DFT results

Within r²SCAN+rVV10, S2O5F2 (P-421c) is found to have a volume of 13.9 Å³/atom. In experiments on it, the volume is 14.55 Å³/atom (diffraction). Within HSEsol, sulvanite-type Cu3TaS4 (P-43m, #215) is found to have a volume of 20.6 Å³/atom. Co5GaB2 (Immm, #71) was studied in r²SCAN, where its volume equals 9.9 Å³/atom. Co2NiGa (P4/mmm, #123) was studied in SevenNet-l3i5 (machine-learned potential), where its volume equals 11.6 Å³/atom. Within r²SCAN, Mo9Si (P-4m2, #115) (spin polarisation off) is found to have a volume of 15.4 Å³/atom. Sc4FeBi (C2/c) was studied in r²SCAN, where its volume equals 22.8 Å³/atom. Dy2Be2GeO7 (P-421m) was studied in r²SCAN, where its volume equals 10.8 Å³/atom. When it is measured, the volume is 11.06 Å³/atom (diffraction). Within DFT-LDA, Ir2Pt (I4/mmm, #139) is found to have a volume of 14.1 Å³/atom. Within GGA-PBEsol, ordered ZnS0.25Se0.5Te0.25 (P-4m2, #115) is found to have a volume of 22.8 Å³/atom. Within r²SCAN+U+rVV10, MnZrF6·5H2O (C2, #5) is found to have a volume of 9.2 Å³/atom. NbVAu (Cmmm) was studied in HSE12, where its volume equals 16.0 Å³/atom. TiTa2Pd (P4mm, #99) was studied in r²SCAN, where its volume equals 16.8 Å³/atom.